Computed values

ZrCoP (F-43m); GGA-PBEsol; density: 6.708 g/cm³; mean distance to the nearest neighbour: 2.442 Å; lattice constant a: 5.639 Å; mean distance from the P site to its 4 nearest neighbours: 2.442 Å
YAcSe3 (Pnma); r²SCAN; computed least direct gap: 2.49 eV
TiSiC2 (P3m1, no. 156), uniaxial [1-100] strain of +1%; GGA-PBEsol; volume: 11.5 Å³ per atom
Ag2CoTe2 (Ibam, no. 72), double counting: fixed, kelvin: 600; PBEsol+DMFT at 600 K with a fixed double counting; magnetic ions' share of the states at the poorer edge of the gap by DMFT, taken as 0 if there is no gap or a wide band sets it: 0.0 %
TcO3 (P4/nmm); r²SCAN; density: 4.63 g/cm³; energy above competing phases: 4 meV/atom; cohesive energy: 5.14 eV/atom; states at Fermi level: 0.25 per eV per atom
Cs11Hg4Te4F11 (R3m, no. 160); rev-vdW-DF2; density: 5.53 g/cm³; energy above competing phases: 39 meV/atom; states at Fermi level: 0.00 per eV per atom
SrFe2O4 (P-1, no. 2); r²SCAN+U; volume: 13.1 Å³ per atom; vs lab value: SrFe2O4 (P21/c): volume = 14.32 Å³/atom (diffraction)
Sr2Ca2Ag (I4/mmm, no. 139); r²SCAN; density: 3.01 g/cm³; cohesive energy: 2.21 eV/atom; states at Fermi level: 1.20 per eV per atom